First-principles data

## tetragonal CdGeAs2 (space group P-4m2)
PET-OMAD-S (machine-learned potential) results
lowest optical phonon frequency at Γ (imaginary shown as negative): 50.98 cm⁻¹
mean coefficient of linear thermal expansion at room temperature: 7.537 ×10⁻⁶ K⁻¹
average Grüneisen parameter at room temperature: 0.846
constant-pressure heat capacity (Cp) at room temperature: 95.20 J/(mol K)
absolute entropy at 298.15 K: 152.96 J/(mol K)
experiment: CdGeAs2 (I-42d): heat capacity = 96 J/(mol K), standard entropy = 153 J/(mol K) (298 K, integrated from measured Cp, low-temperature calorimetry)

## cubic Nb6BiSb (niobium bismuth antimonide) (space group Pm-3)
r2SCAN, quasi-harmonic to first order, at constant pressure, with the electrons' part, if any results
r2SCAN isobaric heat capacity at room temperature: 193.6 J/(mol K)

## W-Cr compound WCr, thin film exposing the (001) face, ca. 12 Å thick
PBEsol+DMFT results
γ: 4.624 mJ/(mol K²)

## YScZnNi (space group F-43m)
PBEsol+DMFT results
γ: 6.252 mJ/(mol K²)

## Ca2BiScO6 (space group P21/c)
r2SCAN, harmonic, at constant volume results
harmonic heat capacity C_V at 298 K (r2SCAN): 201 J/(mol K)

## SmAu2Si2 (space group I4/mmm)
r2SCAN results
remark: 4f levels left out
E above hull: 0.0 meV atom⁻¹
D(E_F): 0.24 per eV per atom
Sommerfeld constant without mass enhancement: 2.75 mJ/(mol K²)
crystallographic density D_x: 10.67 g cm⁻³
heat of formation with spin-orbit effects included: -0.644 eV/atom

## amorphous Al0.48Zr0.31La0.21OxNy (N/(N+O) = 0.13)
r2SCAN+rVV10 results
remark: a learned potential made the glass
vibrational entropy at 300 K: 2.15 k_B per atom
phonon zero-point energy: 75.0 meV atom⁻¹

## V3W2C2N3 (space group R3m)
PBEsol+DMFT results
γ: 21.84 mJ/(mol K²)

## amorphous Ge0.3Te0.2Se0.5
r2SCAN+rVV10 results
remark: a learned potential made the glass
vibrational entropy at 300 K: 5.03 k_B per atom
phonon zero-point energy: 26.3 meV atom⁻¹

## orthorhombic Ca3VN3 (calcium vanadium nitride) (space group Cmcm)
r2SCAN, quasi-harmonic to first order, at constant pressure, with the electrons' part, if any results
r2SCAN isobaric heat capacity at room temperature: 142.8 J/(mol K)

## cubic Ta4Ni2N (tantalum nickel nitride) (space group Fd-3m)
r2SCAN results
phonon contribution to the entropy (T = 50 K): 16.1 J/(mol K)
phonon contribution to the entropy (T = 100 K): 64.4 J/(mol K)
phonon contribution to the entropy (T = 200 K): 147.7 J/(mol K)
phonon contribution to the entropy (T = 298 K): 206.5 J/(mol K)
phonon contribution to the entropy (T = 600 K): 320.6 J/(mol K)
phonon contribution to the entropy (T = 1000 K): 408.1 J/(mol K)

## LaFeNiSi2 (space group I-4m2)
r2SCAN results
E above hull: 34 meV atom⁻¹
cohesive energy: 5.15 eV/atom
D(E_F): 0.77 per eV per atom
Sommerfeld constant without mass enhancement: 9.10 mJ/(mol K²)
crystallographic density D_x: 6.17 g cm⁻³

## Y3ScO (space group Pm-3m)
r2SCAN results
lowest optical phonon frequency at Γ (imaginary shown as negative): 140.4 cm⁻¹
mean coefficient of linear thermal expansion at room temperature: 12.79 ×10⁻⁶ K⁻¹
average Grüneisen parameter at room temperature: 1.488
constant-pressure heat capacity (Cp) at room temperature: 123.70 J/(mol K)
absolute entropy at 298.15 K: 174.65 J/(mol K)

## Hf2TiAl (space group Fm-3m)
PBEsol+DMFT results
γ: 34.520 mJ/(mol K²)

## tetragonal Co-Ir-Ni-Ga compound Co2IrNi3Ga2 (space group P-4m2), biaxially strained by +1.5% in the (001) plane
PBEsol+DMFT results
γ: 106.40 mJ/(mol K²)

## orthorhombic VNbP2 (vanadium niobium phosphide) (space group Pmc21)
PBEsol+DMFT results
γ: 5.920 mJ/(mol K²)

## cubic Mo-In compound Mo3In (space group Pm-3n)
PBEsol+DMFT results
γ: 5.820 mJ/(mol K²)

## 1T-PtSe2
r2SCAN+rVV10 results
300 K volume: 21.36 Å³/atom
density at room temperature: 9.15 g cm⁻³
constant-pressure heat capacity at room temperature: 71.1 J/(mol K)
specific heat (300 K): 0.202 J g⁻¹ K⁻¹
experiment: volume = 20.18 Å³/atom (diffraction), density = 9.53 g/cm³

## tetragonal Hf-Ir-Zn compound Hf4Ir5Zn (space group P4/mmm)
r2SCAN results
E above hull: 66 meV atom⁻¹
cohesive energy: 7.14 eV/atom
D(E_F): 0.52 per eV per atom
Sommerfeld constant without mass enhancement: 12.3 mJ/(mol K²)
crystallographic density D_x: 17.29 g cm⁻³
heat of formation with spin-orbit effects included: -0.884 eV/atom

## monoclinic Mg2MoN3 (magnesium molybdenum nitride) (space group C2/c)
PBEsol+DMFT results
γ: 1.446 mJ/(mol K²)

## orthorhombic Hf-Sn compound HfSn2 (space group Cmcm)
r2SCAN results
E above hull: 57 meV atom⁻¹
cohesive energy: 4.50 eV/atom
D(E_F): 0.30 per eV per atom
Sommerfeld constant without mass enhancement: 2.13 mJ/(mol K²)
crystallographic density D_x: 10.13 g cm⁻³
heat of formation with spin-orbit effects included: -0.207 eV/atom

## rhombohedral Ca3NbO6 (calcium niobium oxide) (space group R-3)
r2SCAN results
E above hull: 99 meV atom⁻¹
cohesive energy: 5.95 eV/atom
D(E_F): 0.75 per eV per atom
Sommerfeld constant without mass enhancement: 17.6 mJ/(mol K²)
crystallographic density D_x: 3.58 g cm⁻³

## orthorhombic Pd-Cu-Al compound Pd5Cu2Al (space group Pbam)
r2SCAN results
E above hull: 8 meV atom⁻¹
cohesive energy: 4.39 eV/atom
D(E_F): 0.25 per eV per atom
Sommerfeld constant without mass enhancement: 4.64 mJ/(mol K²)
crystallographic density D_x: 10.28 g cm⁻³

## rhombohedral GaAl5N5P (space group R3)
PBEsol results
lowest optical phonon frequency at Γ (imaginary shown as negative): 165.4 cm⁻¹
average ε_∞: 5.805
mean coefficient of linear thermal expansion at room temperature: 3.564 ×10⁻⁶ K⁻¹
average Grüneisen parameter at room temperature: 0.746
constant-pressure heat capacity (Cp) at room temperature: 205.6 J/(mol K)
absolute entropy at 298.15 K: 163.1 J/(mol K)

## trigonal ordered ZnTe0.8Se0.2 (space group P3m1)
r2SCAN+rVV10, harmonic results
ratio of the frequencies just above and just below the lowest phonon gap in r2SCAN (1 for a gapless spectrum): 1
zero-point energy (r2SCAN): 24.6 meV atom⁻¹
r2SCAN vibrational entropy at 298 K: 80.4 J/(mol K)

## tetragonal ordered Ti2Ga2.5Al0.5 (space group P4/m)
r2SCAN results
E above hull: 0.0 meV atom⁻¹
cohesive energy: 4.16 eV/atom
D(E_F): 0.52 per eV per atom
Sommerfeld constant without mass enhancement: 6.10 mJ/(mol K²)
crystallographic density D_x: 6.04 g cm⁻³

## Sr4Mg3Zn2 (space group C2/m)
r2SCAN results
E above hull: 50 meV atom⁻¹
cohesive energy: 1.79 eV/atom
D(E_F): 0.71 per eV per atom
Sommerfeld constant without mass enhancement: 15.12 mJ/(mol K²)
crystallographic density D_x: 3.06 g cm⁻³

## orthorhombic Ta-Ru compound TaRu2 (space group Pnma)
r2SCAN results
E above hull: 41 meV atom⁻¹
cohesive energy: 7.17 eV/atom
D(E_F): 0.62 per eV per atom
Sommerfeld constant without mass enhancement: 4.35 mJ/(mol K²)
crystallographic density D_x: 14.11 g cm⁻³
heat of formation with spin-orbit effects included: -0.322 eV/atom

## Ti4TaN5 (space group I4/m), temperature: 300
self-consistent phonons (a learned potential corrected by r2SCAN, on DFT's structure as the potential relaxed it when warm) results
S_vib (300 K, SCPH, r2SCAN-corrected MLIP): 172 J/(mol K)
dynamical stabilization temperature (SCPH, r2SCAN-corrected potential): 0.0 K
anharmonicity measure σ^A at room temperature without zero-point motion (SCPH, r2SCAN-corrected potential): 0.20

## YFeO4 (space group I41/amd)
r2SCAN+U results
constant-volume heat capacity at 50 K: 18.6 J/(mol K)
constant-volume heat capacity at 100 K: 53.4 J/(mol K)
constant-volume heat capacity at 200 K: 94.2 J/(mol K)
constant-volume heat capacity at 298 K: 115.2 J/(mol K)
constant-volume heat capacity at 600 K: 138.6 J/(mol K)
constant-volume heat capacity at 1000 K: 145.2 J/(mol K)

## amorphous Si0.77H0.23 (ρ = 2.113 g/cm³)
r2SCAN+rVV10 results
remark: a learned potential made the glass
vibrational entropy at 300 K: 2.09 k_B per atom
phonon zero-point energy: 92.8 meV atom⁻¹

## tetragonal Sr2MnCu3Ge4 (strontium manganese copper germanide) (space group P-4m2)
r2SCAN results
E above hull: 39 meV atom⁻¹
cohesive energy: 3.80 eV/atom
D(E_F): 0.32 per eV per atom
Sommerfeld constant without mass enhancement: 7.6 mJ/(mol K²)
crystallographic density D_x: 6.25 g cm⁻³